| formula | symmetry | system | theory | theoretical electronic band gap [eV] | observed |
|---|---|---|---|---|---|
| MgSe | Cmcm | - | HSE06 | 2.66 | MgSe (zinc blende, F-43m): band gap = 4.05 eV (300 K) |
| Al2NaRbTe4 | P4/mcc, No. 124 | - | HSE06 | 2.18 | - |
| NiTaSi | F-43m, No. 216 | at 20 GPa | HSE12s | 0.00 | - |
| PdAcRbO3 | C2/m, No. 12 | - | HSE06 | 1.92 | - |
| zinc silicon nitride (ZnSiN2) | R3m, No. 160 | +4.5% shear strain between [1-100] and [0001] | optB88-vdW | 0.71 | - |
| Co2Rh2Mo3Ta | Fmm2, No. 42 | - | HSE06 | 0.00 | - |
| magnesium acetylide (MgC2) | P42/mnm, No. 136 | - | HSE06 | 3.77 | - |
| SnSrNa2S4 | R3c, No. 161 | - | HSE06 | 3.34 | band gap = 3.12 eV (powder, optical absorption edge) |